{"compound": "Sc5Co", "space_group": "C2/m", "method": "DFT (r2SCAN)", "E_hull [meV/atom]": 36, "E_coh [eV atom⁻¹]": 4.21, "density of states at the Fermi level [per eV per atom]": 0.77, "Sommerfeld constant without mass enhancement [mJ/(mol K²)]": 10.86, "ρ [g/cm³]": 3.59}
{"compound": "Ba2CoWO6", "space_group": "Fm-3m, cubic", "method": "r²SCAN+U", "phonon entropy S_ph(50 K) [J/(mol K)]": 18, "phonon entropy S_ph(100 K) [J/(mol K)]": 67, "phonon entropy S_ph(200 K) [J/(mol K)]": 160, "phonon entropy S_ph(298 K) [J/(mol K)]": 235, "phonon entropy S_ph(600 K) [J/(mol K)]": 390, "phonon entropy S_ph(1000 K) [J/(mol K)]": 513}
{"compound": "Hf3C2O", "space_group": "C2/m, monoclinic", "method": "DFT (r2SCAN)", "E_hull [meV/atom]": 46, "E_coh [eV atom⁻¹]": 7.86, "density of states at the Fermi level [per eV per atom]": 0.24, "Sommerfeld constant without mass enhancement [mJ/(mol K²)]": 3.36, "ρ [g/cm³]": 12.94, "formation energy with SOC [eV atom⁻¹]": -1.665}
{"compound": "CaCu8In3", "space_group": "R3m", "method": "DFT (r2SCAN)", "E_hull [meV/atom]": 60, "E_coh [eV atom⁻¹]": 3.47, "density of states at the Fermi level [per eV per atom]": 0.47, "Sommerfeld constant without mass enhancement [mJ/(mol K²)]": 13.2, "ρ [g/cm³]": 8.19}
{"compound": "Sc2PdAl", "space_group": "P4/mmm, tetragonal", "method": "DFT (r2SCAN)", "E_hull [meV/atom]": 38, "E_coh [eV atom⁻¹]": 4.61, "density of states at the Fermi level [per eV per atom]": 0.41, "Sommerfeld constant without mass enhancement [mJ/(mol K²)]": 3.84, "ρ [g/cm³]": 4.97}
{"compound": "Hf4AsTe5", "space_group": "C2/m", "method": "r²SCAN+rVV10", "E_hull [meV/atom]": 40, "E_coh [eV atom⁻¹]": 5.19, "density of states at the Fermi level [per eV per atom]": 0.30, "Sommerfeld constant without mass enhancement [mJ/(mol K²)]": 7.0, "ρ [g/cm³]": 8.93, "formation energy with SOC [eV atom⁻¹]": -0.952}
{"compound": "BaLaPt4Ge4", "space_group": "Pm, monoclinic", "method": "DFT (r2SCAN)", "E_hull [meV/atom]": 31, "E_coh [eV atom⁻¹]": 5.34, "density of states at the Fermi level [per eV per atom]": 0.48, "Sommerfeld constant without mass enhancement [mJ/(mol K²)]": 11.4, "ρ [g/cm³]": 11.05, "formation energy with SOC [eV atom⁻¹]": -0.898}
{"compound": "Ta3Cu", "space_group": "Cmmm, orthorhombic", "method": "DFT (r2SCAN)", "E_hull [meV/atom]": 75, "E_coh [eV atom⁻¹]": 6.87, "density of states at the Fermi level [per eV per atom]": 0.84, "Sommerfeld constant without mass enhancement [mJ/(mol K²)]": 7.92, "ρ [g/cm³]": 15.27, "formation energy with SOC [eV atom⁻¹]": 0.068}
{"compound": "Na8HfSb4", "space_group": "Fd-3m", "method": "r²SCAN+rVV10", "phonon entropy S_ph(50 K) [J/(mol K)]": 79, "phonon entropy S_ph(100 K) [J/(mol K)]": 217, "phonon entropy S_ph(200 K) [J/(mol K)]": 411, "phonon entropy S_ph(298 K) [J/(mol K)]": 534, "phonon entropy S_ph(600 K) [J/(mol K)]": 757, "phonon entropy S_ph(1000 K) [J/(mol K)]": 922}
{"compound": "Hf2CuZn", "space_group": "Fm-3m", "method": "DFT (r2SCAN)", "E_hull [meV/atom]": 75, "E_coh [eV atom⁻¹]": 4.66, "density of states at the Fermi level [per eV per atom]": 0.78, "Sommerfeld constant without mass enhancement [mJ/(mol K²)]": 7.36, "ρ [g/cm³]": 11.67, "formation energy with SOC [eV atom⁻¹]": -0.144}
{"compound": "YNi4Zn8", "space_group": "I4/mmm", "method": "DFT (r2SCAN)", "E_hull [meV/atom]": 15, "E_coh [eV atom⁻¹]": 2.96, "density of states at the Fermi level [per eV per atom]": 0.50, "Sommerfeld constant without mass enhancement [mJ/(mol K²)]": 15.5, "ρ [g/cm³]": 7.89}
{"compound": "VFeP", "space_group": "P63/mmc, hexagonal", "method": "PBEsol+DMFT", "γ_el [mJ/(mol K²)]": 10.944}
{"compound": "Ba6Ni5O15", "space_group": "R32, rhombohedral", "method": "r²SCAN+U", "phonon entropy S_ph(50 K) [J/(mol K)]": 55, "phonon entropy S_ph(100 K) [J/(mol K)]": 174, "phonon entropy S_ph(200 K) [J/(mol K)]": 400, "phonon entropy S_ph(298 K) [J/(mol K)]": 588, "phonon entropy S_ph(600 K) [J/(mol K)]": 985, "phonon entropy S_ph(1000 K) [J/(mol K)]": 1303}
{"compound": "amorphous 46Al2O3-23.4HfO2-23.4ZrO2-7.3SiO2 (mol%)", "method": "r²SCAN+rVV10", "remark": "a learned potential made the glass", "lattice vibrational entropy at 300 K [k_B per atom]": 1.84, "zero-point vibrational energy [meV/atom]": 83.9}
{"compound": "strontium pyroniobate (Sr2Nb2O7)", "space_group": "Ima2, orthorhombic", "method": "a learned potential, harmonic, at constant volume, without any electrons' part, on a structure that the potential relaxed and DFT didn't", "MLIP harmonic C_V(298 K) [J/(mol K)]": 214, "experiment": "Sr2Nb2O7 (Cmc21): heat capacity 216.6 J/(mol K) (298.15 K)"}
{"compound": "TiIrRhGa", "space_group": "I-4m2, tetragonal", "method": "PBEsol+DMFT", "γ_el [mJ/(mol K²)]": 2.648}
{"compound": "Y2P4O13", "space_group": "C2221, orthorhombic", "method": "DFT (r2SCAN)", "phonon entropy S_ph(50 K) [J/(mol K)]": 25, "phonon entropy S_ph(100 K) [J/(mol K)]": 84, "phonon entropy S_ph(200 K) [J/(mol K)]": 209, "phonon entropy S_ph(298 K) [J/(mol K)]": 317, "phonon entropy S_ph(600 K) [J/(mol K)]": 566, "phonon entropy S_ph(1000 K) [J/(mol K)]": 785}
{"compound": "AgCuScF6", "space_group": "C2/c, monoclinic", "method": "DFT (r2SCAN)", "C_V at 50 K [J/(mol K)]": 54.9, "C_V at 100 K [J/(mol K)]": 108.0, "C_V at 200 K [J/(mol K)]": 169.2, "C_V at 298 K [J/(mol K)]": 194.4, "C_V at 600 K [J/(mol K)]": 216.0, "C_V at 1000 K [J/(mol K)]": 221.4}
{"compound": "SrAuP", "space_group": "P-6m2, hexagonal", "method": "DFT (r2SCAN)", "lowest optical phonon frequency at Γ (imaginary shown as negative) [1/cm]": 97.51, "mean coefficient of linear thermal expansion at T = 300 K [10⁻⁶/K]": 14.32, "in-plane (⊥ c) coefficient of linear thermal expansion at 300 K [10⁻⁶/K]": 13.16, "c-axis coefficient of thermal expansion (CTE) at 300 K [10⁻⁶/K]": 16.64, "average Grüneisen parameter at 300 K": 1.743, "heat capacity at 300 K under constant pressure [J/(mol K)]": 73.32}
{"compound": "Ca3Zn2In9", "space_group": "Immm", "method": "DFT (r2SCAN)", "E_hull [meV/atom]": 55, "E_coh [eV atom⁻¹]": 2.54, "density of states at the Fermi level [per eV per atom]": 0.35, "Sommerfeld constant without mass enhancement [mJ/(mol K²)]": 11.6, "ρ [g/cm³]": 6.11}
{"compound": "Cr(SeO3)F", "space_group": "P-1, triclinic", "method": "r²SCAN+U", "C_V at 50 K [J/(mol K)]": 15.6, "C_V at 100 K [J/(mol K)]": 46.2, "C_V at 200 K [J/(mol K)]": 89.4, "C_V at 298 K [J/(mol K)]": 112.2, "C_V at 600 K [J/(mol K)]": 137.4, "C_V at 1000 K [J/(mol K)]": 145.2}
{"compound": "Y4MnSn8", "space_group": "Pmm2", "method": "DFT (r2SCAN)", "E_hull [meV/atom]": 41, "E_coh [eV atom⁻¹]": 4.08, "density of states at the Fermi level [per eV per atom]": 0.36, "Sommerfeld constant without mass enhancement [mJ/(mol K²)]": 10.9, "ρ [g/cm³]": 6.75, "formation energy with SOC [eV atom⁻¹]": -0.555}
{"compound": "KZr2Te4", "space_group": "C2/m", "method": "r²SCAN+rVV10", "E_hull [meV/atom]": 0.0, "E_coh [eV atom⁻¹]": 4.42, "density of states at the Fermi level [per eV per atom]": 0.41, "Sommerfeld constant without mass enhancement [mJ/(mol K²)]": 6.79, "ρ [g/cm³]": 5.00, "formation energy with SOC [eV atom⁻¹]": -1.137}
{"compound": "yttrium tetraboride (YB4)", "space_group": "P4/mbm, tetragonal", "method": "PET-MAD, by thermodynamic integration", "T_m (universal MLIP) [K]": 2741, "latent heat of fusion (universal MLIP) [kJ/mol]": 263.5, "volume change on melting (universal potential) [%]": 14.0, "experiment": "melting point 3073 K"}
{"compound": "LaSc5Sb6", "space_group": "C2/m", "method": "r²SCAN+rVV10", "E_hull [meV/atom]": 34, "E_coh [eV atom⁻¹]": 4.67, "density of states at the Fermi level [per eV per atom]": 0.14, "Sommerfeld constant without mass enhancement [mJ/(mol K²)]": 4.0, "ρ [g/cm³]": 5.66, "formation energy with SOC [eV atom⁻¹]": -1.162}
{"compound": "RuInO4", "system": "(001) film, about 8 Å thick (on the ordered crystal's own axes), with Se for the outermost O", "method": "PBEsol+DMFT", "γ_el [mJ/(mol K²)]": 14.976}
{"compound": "Hf5MoIn2", "space_group": "I4/mmm, tetragonal", "method": "DFT (r2SCAN)", "E_hull [meV/atom]": 85, "E_coh [eV atom⁻¹]": 5.42, "density of states at the Fermi level [per eV per atom]": 0.64, "Sommerfeld constant without mass enhancement [mJ/(mol K²)]": 12.16, "ρ [g/cm³]": 12.11, "formation energy with SOC [eV atom⁻¹]": -0.147}
{"compound": "RhIrGa2", "space_group": "Fm-3m, cubic", "method": "DFT (r2SCAN)", "E_hull [meV/atom]": 0.0, "E_coh [eV atom⁻¹]": 5.15, "density of states at the Fermi level [per eV per atom]": 0.39, "Sommerfeld constant without mass enhancement [mJ/(mol K²)]": 3.72, "ρ [g/cm³]": 13.16, "formation energy with SOC [eV atom⁻¹]": -0.571}
{"compound": "CoRuAs6", "space_group": "C2/m", "method": "DFT (r2SCAN)", "E_hull [meV/atom]": 64, "E_coh [eV atom⁻¹]": 3.78, "density of states at the Fermi level [per eV per atom]": 0.43, "Sommerfeld constant without mass enhancement [mJ/(mol K²)]": 8.00, "ρ [g/cm³]": 6.93}
{"compound": "Sr3Pd3In8", "space_group": "Immm, orthorhombic", "method": "DFT (r2SCAN)", "E_hull [meV/atom]": 43, "E_coh [eV atom⁻¹]": 3.23, "density of states at the Fermi level [per eV per atom]": 0.32, "Sommerfeld constant without mass enhancement [mJ/(mol K²)]": 10.6, "ρ [g/cm³]": 7.07}
{"compound": "Hf2MoRu", "space_group": "P4/mmm, tetragonal", "method": "PBEsol+DMFT", "γ_el [mJ/(mol K²)]": 7.948}
{"compound": "sodium cuprate(III) (NaCuO2)", "space_group": "C2/m, monoclinic", "method": "first-order quasi-harmonic phonons in HSE06 (with r²SCAN's k-mesh correction)", "orientationally averaged CLTE at T = 300 K calculated with HSE06 [10⁻⁶/K]": 19.2, "HSE06 Grüneisen parameter γ at 300 K": 1.05, "HSE06 thermal pressure coefficient at 300 K [MPa/K]": 2.87, "HSE06 bulk modulus (Reuss average) at 300 K [GPa]": 48.3, "specific heat at constant pressure at 300 K calculated with HSE06 [J/(mol K)]": 78.8, "V(300 K) from first-order QHA with HSE06 [A^3/atom]": 11.83, "experiment": "volume 11.45 Å³/atom (diffraction)"}